First-principles data

## full-Heusler NbNi2Sn
DFT-r2SCAN results
ρ: 9.40 g/cm3
E_coh per atom: 4.95 eV/atom
Fermi-level density of states: 0.51 per eV per atom
measured: density 9.34 g/cm³ (AlCu2Mn type, powder, X-ray density)

## BaLi2Pt2 [I4/mmm, tetragonal]
DFT-r2SCAN results
cell volume per atom: 21 Å³/atom

## F4MnTl [C2/c, monoclinic]
r2SCAN+rVV10 results
calculated smallest direct band-gap energy E_g,dir: 1.52 eV

## Sr3BiN [Pm-3m]
r2SCAN+rVV10 results
remark: without LO-TO splitting
maximum zone-center phonon frequency (no LO-TO splitting): 242 cm-1

## aluminum [Fm-3m, cubic]
MEAM (force field) results
cell volume per atom: 17 Å³/atom
measured: volume 16.60 Å³/atom (diffraction)

## Be4PdZn [F-43m, cubic]
phonons alone in r2SCAN, at 300 K results
r2SCAN electron mean free path at 300 K: 18.3 nm

## AlGa2InSb4 [Pmn2_1, orthorhombic]
r2SCAN+rVV10 results
largest principal effective mass of holes: 1.02 mₑ
energy separation to the next band at the valence band maximum: 0.13 eV
minimum energy separation to the next conduction band for states near the CBM: 0.02 eV
average effective mass of the heavier carrier: 0.32 mₑ
contrast between the preferred directions of electrons and holes: 8.3

## brunogeierite (iron orthogermanate)
a test of r2SCAN+U's magnetic order (no splitting calculated) results
average altermagnetic spin splitting (HSE06): 0.000 eV

## CaIn2Te [I4/mmm]
DFT-PBEsol results
cell volume per atom: 28 Å³/atom

## zinc-blende ZnS [F-43m, cubic]
AM05 results
calculated E_g: 2.2 eV
measured: band gap 3.85 eV (zincblende, 19 K, measured value quoted from literature)

## CaHg2Y [Fm-3m, cubic]
DFT-r2SCAN results
r2SCAN superconducting coherence length in the clean limit: 3223 nm
defect-free London length λ_L with the r2SCAN functional: 43 nm
λ⟨ω²⟩: 46 meV²
Allen-Dynes logarithmic average frequency ω_ln calculated with the r2SCAN functional: 7.8 meV

## lithium iron sulfide [P3m1, trigonal]
DFT-PBE results
cell volume per atom: 16 Å³/atom

## O6TeU [Cmcm, orthorhombic]
HSE06+D3 results
cell volume per atom: 17 Å³/atom

## Mn2Sn [P6_3/mmc, hexagonal]
DFT-r2SCAN results
maximum local magnetic moment: 4.04 Bohr magnetons
volume magnetization μ_0M: 0.00 T
absolute DOS spin polarization at E_F: 0.0 %
lowest energy among non-FM spin configurations, referenced to FM: -49 meV per magnetic atom
measured: saturation magnetisation 0.59 T (at liquid air temperature)

## ceria (CeO2) [Fm-3m, cubic], (001) biaxial strain, ε = +2.25%
DFT (LDA) results
calculated minimum direct energy gap: 1.794 eV
measured: unstrained CeO2 (cubic fluorite, Fm-3m): smallest direct gap 3.27 eV (powder, UV-vis absorption)

## Br2Hg3Te2 [I2_13, cubic]
r2SCAN+D4 results
cell volume per atom: 32 Å³/atom
measured: volume 31.01 Å³/atom (diffraction)

## cubic diamond (carbon), uniaxially strained by +1.6% along [001]
DFT-PBE results
lowest optical phonon frequency at Γ (imaginary shown as negative): 1276 cm-1

## BFe2SiTi [Cmcm, orthorhombic]
DFT-r2SCAN results
magnetization M: 0.8 μB/atom

## CuInSn [I4mm, tetragonal]
rev-vdW-DF2 results
enthalpy of formation: 0.1 eV/atom

## BeS2Zn [R3m, rhombohedral], uniaxially strained by +1.5% along [0001]
PET-MAD-S 1.6 (machine-learned potential) results
strain energy per atom: 1.892 meV/atom
longitudinal stress in uniaxial tension (+) or compression (−): 2.386 GPa

## AgPbCu2Pd3O8 [C2/m], element: O
DFT-r2SCAN results
calculated energy gap E_g of the oxygen-filled host: 0.00 eV

## Ca5MgP4 [Pmn21]
r2SCAN+rVV10 results
enthalpy of formation: -1.3 eV/atom

## MgVCl4 [P2/m]
r2SCAN+U results
ρ: 2.52 g/cm3
formation energy with respect to competing phases: 86 meV/atom

## Al2Ga2InSb5 [C2, monoclinic]
DFT-r2SCAN results
ρ: 5.04 g/cm3
formation energy with respect to competing phases: 6 meV/atom
E_coh per atom: 3.04 eV/atom